Simulation summary

hybrid DFT (HSE06) predicts that EuZn2Si2O7 (space group Cmcm) has a computed energy band gap of 1.93 eV.
HSE12s gives GaBP2 (space group P3m1) a computed energy band gap of 0.79 eV.
As measured, unstrained Mo (Im-3m) has a band gap of 0 eV (a metal, no gap). DFT (r2SCAN) predicts that Mo (space group Im-3m) (+0.8% biaxial strain in the (110) plane) has a computed energy band gap of 0.00 eV.
DFT (r2SCAN) gives GaCdSbSe (space group R3m) (in the unit cell of CdGaSbS) a computed energy band gap of 0.88 eV.
PBE0 predicts that RbTlSe (rubidium thallium selenide) (space group R3m) has a computed energy band gap of 2.64 eV.
DFT (r2SCAN) gives SrAgAs (strontium silver arsenide) (space group P63/mmc) a computed energy band gap of 0.10 eV.
hybrid DFT (HSE06) predicts that LiPdGaF6 (lithium palladium gallium fluoride) (space group P-31c) has a computed energy band gap of 4.39 eV.
hybrid DFT (HSE06) gives Rb4Au2BiP (space group Amm2) a computed energy band gap of 1.62 eV.
HISS predicts that intermetallic Ta5NbIr2Ni4 (space group I4/mmm) has a computed energy band gap of 0.00 eV.
GLLB-SC gives CaGeF6 (space group Fm-3m) (in the unit cell of CaTiF6) a computed energy band gap of 10.77 eV.
r²SCAN+rVV10 predicts that intermetallic Cs2AgAu (space group Fm-3m) has a computed energy band gap of 0.26 eV.
hybrid DFT (HSE06) gives MnTl2TeO6 (space group P-31c) a computed energy band gap of 1.63 eV.